Laboratory data

- ReH10C4NO5 (Pca21, Z = 4, 100 K, diffraction): unit cell volume (measured) 789.6 Å³, or 9.40 Å³ per atom
- ZrTlF5 (P21/c, 28 atoms per cell, diffraction): unit cell volume (measured) 422.7 Å³, or 15.10 Å³ per atom
- ZrO2 (cubic fluorite, Fm-3m, Z = 4, high-temperature phase): unit cell volume (measured) 134 Å³, or 11.17 Å³ per atom
- SrVO3 (Pm-3m, 5 atoms per cell, polycrystal, 80% dense, 295 K, powder X-ray diffraction): unit cell volume (measured) 57.06 Å³, or 11.41 Å³ per atom
- Rh (Fm-3m, 4 atoms per cell, diffraction): unit cell volume (measured) 55.01 Å³, or 13.75 Å³ per atom
- HgH4C6BrNO2 (C2/c, Z = 8, 293 K, diffraction): unit cell volume (measured) 1527 Å³, or 12.73 Å³ per atom
- Na2H4WO6 (Pbca, Z = 8, 295 K, diffraction): unit cell volume (measured) 1245 Å³, or 11.97 Å³ per atom
- LaCd (B2 (CsCl type), Pm-3m, 2 atoms per cell): unit cell volume (measured) 59.32 Å³, or 29.66 Å³ per atom
- Mn (α, A12, I-43m, 58 atoms per cell, 298 K): unit cell volume (measured) 708 Å³, or 12.21 Å³ per atom
- Ba4Fe2S4I5 (I4/m, 30 atoms per cell, 153 K, diffraction): unit cell volume (measured) 970.3 Å³, or 32.34 Å³ per atom
- Cu3Sb (D0_3, Fm-3m, Z = 4, high-temperature phase, above 400 C): unit cell volume (measured) 216 Å³, or 13.50 Å³ per atom
- Pd2In3 (D5_13, P-3m1, Z = 1): unit cell volume (measured) 98.18 Å³, or 19.64 Å³ per atom
- CaO (Fm-3m, 8 atoms per cell): unit cell volume (measured) 111.6 Å³, or 13.96 Å³ per atom
- TlBi (CsCl type (B2), Pm-3m, Z = 1): unit cell volume (measured) 63.52 Å³, or 31.76 Å³ per atom
- Cs2TiCl6 (Fm-3m, Z = 4, diffraction): unit cell volume (measured) 1067 Å³, or 29.64 Å³ per atom
- FeSn2 (C16, I4/mcm, 12 atoms per cell): unit cell volume (measured) 227.7 Å³, or 18.97 Å³ per atom
- Ba3NbFe3Ge2O14 (P321, Z = 1, 295 K, X-ray powder diffraction): unit cell volume (measured) 338 Å³, or 14.70 Å³ per atom
- NaBr (Fm-3m, Z = 4): unit cell volume (measured) 216 Å³, or 27.00 Å³ per atom
- LiMn2O4 (Fd-3m, Z = 8, powder, 298 K, X-ray diffraction): unit cell volume (measured) 559.5 Å³, or 9.99 Å³ per atom
- Zr2TlC (M2AX (211 MAX phase), P63/mmc, 8 atoms per cell): unit cell volume (measured) 144.5 Å³, or 18.06 Å³ per atom
- Li2S (antifluorite, Fm-3m, 12 atoms per cell, ambient conditions): unit cell volume (measured) 186.7 Å³, or 15.56 Å³ per atom
- ThPd3 (D0_24 (TiNi3 type), P63/mmc, 16 atoms per cell, annealed powder, X-ray powder diffraction): unit cell volume (measured) 291.8 Å³, or 18.24 Å³ per atom
- Ag2MoO4 (β, cubic spinel, Fd-3m, Z = 8): unit cell volume (measured) 809 Å³, or 14.45 Å³ per atom
- CoS (NiAs type, P63/mmc, 4 atoms per cell): unit cell volume (measured) 51.51 Å³, or 12.88 Å³ per atom
- Ni2ScSbO6 (R3, hexagonal axes, 30 atoms per cell, 100 K, neutron powder diffraction): unit cell volume (measured) 323.4 Å³, or 10.78 Å³ per atom
- NbS2 (rhombohedral, R3m, hexagonal axes, Z = 3): unit cell volume (measured) 172 Å³, or 19.11 Å³ per atom
- Si2Ag6O7 (C2/m, 90 atoms per cell, diffraction): unit cell volume (measured) 1270 Å³, or 14.11 Å³ per atom
- AgTlSe2 (P-31m, Z = 6, 298 K): unit cell volume (measured) 672.2 Å³, or 28.01 Å³ per atom
- ZrAu2 (MoSi2 type, I4/mmm, Z = 2): unit cell volume (measured) 109.7 Å³, or 18.28 Å³ per atom
- HgTe (coloradoite, cubic, F-43m, 8 atoms per cell): unit cell volume (measured) 269.6 Å³, or 33.70 Å³ per atom
- CrSi2 (P6222, Z = 3, polycrystal, 97% dense, powder XRD): unit cell volume (measured) 108.1 Å³, or 12.01 Å³ per atom
- NiTe2 (P-3m1, 3 atoms per cell, 295 K, powder X-ray diffraction): unit cell volume (measured) 67.77 Å³, or 22.59 Å³ per atom